Simulation summary

Formula & Space group & Case & Functional & Result & expt. \\
\hline
Sc3C & R-3m & neutral Vac_{C}, supercell size: 36 atoms & r2SCAN & mean outward shift of the defect site's first shell of neighbours 0.089 Å; largest shift of a host atom 0.092 Å & - \\
WF5 & C2/c & - & r2SCAN+U+rVV10 and HSE06 & strongest infrared line 470 cm-1; strongest infrared line's intensity 440 km/mol; total infrared intensity 1611 km/mol; highest polar longitudinal frequency 748 cm-1 & - \\
AgRuCl6 & R-3 & - & r2SCAN & energy above hull 0.0 meV/atom; cohesive energy 2.78 eV/atom; density 3.76 g/cm³ & - \\
NiTeO4 & Imma & - & r2SCAN+U & energy above hull 169 meV/atom; density 5.29 g/cm³; formation energy with spin-orbit coupling -1.039 eV/atom & - \\
Hf3Cu2Al4 & C2/m & - & r2SCAN & plasma frequency 3.79 eV; rms Fermi velocity 4.69 ×10⁵ m/s; resistivity times mean free path 17.4 ×10⁻¹⁶ Ω m²; lowest plasma frequency 2.91 eV; highest plasma frequency 4.99 eV; resistivity times mean free path along best axis 11.7 ×10⁻¹⁶ Ω m² & - \\
sanmartinite (zinc tungsten oxide) & - & - & PBE0, Reuss's bound, as under hydrostatic pressure & bulk modulus 144 GPa & bulk modulus 145 GPa (wolframite, powder, high-pressure x-ray diffraction) \\
orthorhombic silver metaniobate & Pbcm & - & r2SCAN shifted to the HSE06 gap & refractive index at 589 nm (along a) 2.48; refractive index at 589 nm (along b) 2.40; refractive index at 589 nm (along c) 2.50 & - \\
Hf2Pd & I4/mmm & - & r2SCAN & electron phonon coupling lambda 0.36; three lowest branches share of lambda 54 %; superconducting temperature 0.00 K; superconducting temperature anisotropic 0.15 K; Sommerfeld coefficient with phonon enhancement 5.4 mJ/(K² mol of formula units); states of both spins at Fermi level 0.56 per eV per atom & - \\